DFT results

Calculations on AgGaGeSiP₄ [I4̄] with r2SCAN yield a formation energy of -0.20 eV/atom.
Calculations on NiCu5Au4 [P4/mmm] with r2SCAN yield a field gradient Vzz (Ni) of 0.02 ×10²¹ V/m².
Calculations on Sc₅PdAl₄ [P4/mmm] with r2SCAN yield a shear modulus of 45.0 GPa, a Young's modulus of 115 GPa, a Poisson ratio of 0.28, a density of 3.85 g/cm³, a hydrostatic bulk modulus of 88.1 GPa and a universal anisotropy index of 3.0.
Calculations on a vacant lithium site in Li₂CaGeO₄ [I4̄2m] with r²SCAN with HSE06 band edges (remark: further charges may be stable) yield a zero phonon line (electron capture at charge 0) of 4.66 eV, a relaxation energy (electron capture at charge 0) of 1.28 eV, a mean phonon energy (electron capture at charge 0) of 57 meV, a lower bound on the Huang Rhys factor (electron capture at charge 0) of 22.7, a classical barrier to nonradiative capture (electron capture at charge 0) of 2.21 eV and an emission peak if radiative (electron capture at charge 0) of 3.37 eV.
Calculations on Si₂₀.₄K₁₂.₂B₈.₂O₅₉.₂ glass with r²SCAN+rVV10 (remark: a learned potential made the glass; the cells have voids) yield an electronic dielectric constant of 2.14 and a static dielectric constant of 5.52.
Calculations on ordered Si₂.₅Ge₀.₅C₂ [I4̄m2] with r2SCAN yield a volume of 11.9 Å³/atom.
Calculations on Sr₅CrN₅ [C2/m] with r2SCAN yield a bulk over shear modulus of 1.79, a longitudinal sound speed of 4.63 km/s, a transverse sound speed of 2.62 km/s, a mean sound speed of 2.92 km/s, a Debye temperature of 313 K and a minimum lattice thermal conductivity of 0.71 W/(m K).
With vdW-DF-cx, we obtain for Ru₄O₅ [Cmcm] a calculated band gap of 0.00 eV.
With r²SCAN+U, we obtain for NiAl₂O₄ [Cm] a shear modulus of 110 GPa, a Young's modulus of 283 GPa, a Poisson ratio of 0.29, a density of 4.49 g/cm³, a hydrostatic bulk modulus of 221 GPa and a universal anisotropy index of 0.48. When NiAl2O4 (cubic, Fd-3m) is measured, the density is 4.45 g/cm³ (theoretical density).
With r2SCAN, we obtain for Na2Au2Se3S [Amm2] a lowest optical phonon at the zone centre (negative if imaginary) of -28.48 cm⁻¹.
Calculations on Ta3GeB2 [P63/mmc] with r2SCAN yield a formation energy of -0.62 eV/atom.
Calculations on elpasolite K₂NaInF₆ with r2SCAN (remark: has imaginary modes; without LO-TO splitting) yield a highest zone-center phonon frequency of 536 cm-1.
Calculations on Lu [P63/mmc] with vdW-DF2 yield an isotropic shear modulus of 29.8 GPa, an isotropic Young's modulus of 73.6 GPa, an isotropic Poisson's ratio of 0.236, an elastic constant C11 of 87.2 GPa, an elastic constant C12 of 28.9 GPa and an elastic constant C13 of 23.8 GPa. When it is measured, the shear modulus is 27.1 GPa (hcp, 300 K), the Young's modulus is 68.6 GPa (hcp, 298 K), the Poisson's ratio is 0.261 (298 K), the C11 is 86.23 GPa (hcp, single crystal, 300 K, adiabatic), the C12 is 32 GPa (hcp, single crystal, 300 K, adiabatic) and the C13 is 28.1 GPa (hcp, single crystal, 147.4 K).
Calculations on a nickel atom occupying an aluminum lattice site (8-fold site) in Pd₅Al₃ [Pbam] (substituted fraction x = 1/12) with r2SCAN yield a lattice constant a of 5.374 Å, a lattice constant b of 10.55 Å, a lattice constant c of 3.998 Å, a mean distance from the doped site to its 8 nearest neighbours of 2.601 Å and a change in volume per atom of -0.829 %.
Calculations on the (211) surface of Heusler ScPd2Al [Fm-3m] with r2SCAN (remark: perhaps lowered by a distortion) yield a surface energy of 1.58 J/m2.
Calculations on CsCa₄As₃ [P4/mmm] with PBEsol (remark: without LO-TO splitting) yield a highest zone-center phonon frequency of 241 cm-1.
Calculations on a vacant oxygen site in TiSnO₄ [Cm] (lattice site 2a (0.12 0 0.78), growth environment most favourable for its incorporation) with r²SCAN with HSE06 band edges (remark: further charges may be stable) yield a formation energy with Fermi level in mid gap of -0.33 eV.
Calculations on HfNbGeC [P3̄m1] with r2SCAN yield a states at the Fermi level of 0.35 per eV per atom.
With PBEsol, we obtain for Ba₂SrIn [P4/mmm] a volume of 46.3 Å³/atom.
Calculations on LaIrGa [P6̄2m] with r2SCAN yield a calculated band gap with spin-orbit coupling of 0.00 eV.
With HSE06, we obtain for CaYS2 [R-3m] a density of states within about 0.2 eV of the Fermi level of 0.293 states/eV per atom and a mean Fermi velocity of 7.257 10⁵ m/s.
Calculations on Y₄GaSnN [Cmcm] with r2SCAN yield a mean Bader basin volume (Y) of 17.2 Å³, a mean Bader basin volume (Ga) of 41.0 Å³, a mean Bader basin volume (Sn) of 45.0 Å³ and a mean Bader basin volume (N) of 15.4 Å³.
Calculations on MgSnS3 [R-3] with r²SCAN+D3(BJ) yield a mean electron effective mass of 0.67 m_e.
Calculations on neutral antisite yttrium on the bismuth sublattice in K₂YBiS₄ [P2/m] (vs. pure elements, 32 atoms/cell) with vdW-DF3-opt2 yield a formation energy of -4.56 eV.
Calculations on a nitrogen atom occupying an arsenic lattice site in ordered TiRhSb₀.₅As₀.₅ [Pm] (1a (0.25, 0, 0.24)) with r²SCAN with HSE06 band edges yield an emission width at 300 K (hole capture at charge -2) of 0.22 eV.
With r2SCAN, we obtain for CrPt4Ni3 [I4/mmm] (-3.6% uniaxial strain along [001]) a density of states within about 0.2 eV of the Fermi level of 0.997 states/eV per atom, a spin polarisation near the Fermi level of -35.28 % and a largest spin moment on one atom of 2.857 μB.
With SevenNet-l3i5 (machine-learned potential), we obtain for ordered Mg₀.₈Zn₀.₂Se [R3m] a lowest optical phonon at the zone centre (negative if imaginary) of 34.43 cm⁻¹.
With r2SCAN, we obtain for Cs₄AgCd₃F₁₂ [I4/mmm] an energy above hull of 19 meV/atom, a cohesive energy of 3.52 eV/atom and a density of 5.58 g/cm³.
Calculations on MoCuAsS [R3m] with r²SCAN+rVV10 yield a density of 6.82 g/cm³, an energy above competing phases of 101 meV/atom and a cohesive energy of 4.45 eV/atom.
With r2SCAN, we obtain for Mg₆Al₂N [Fm3̄m] (in the Mg₆In₂N lattice) a lowest optical phonon at the zone centre (negative if imaginary) of 106.0 cm⁻¹.
With r²SCAN+rVV10, we obtain for SrPd₂ (100)/PtSn (101̄0) a work of separation of 2.33 J/m², a shortest distance across of 2.67 Å and a contact potential of -1.42 eV.
Calculations on Fe₃Al₂Si₄ [Cmcm] with MS2 yield a lattice constant a of 3.620 Å, a lattice constant b of 12.160 Å and a lattice constant c of 9.981 Å. In experiments on it, a = 3.669, b = 12.385, c = 10.147 Å (293 K, diffraction, on the paper's own axes).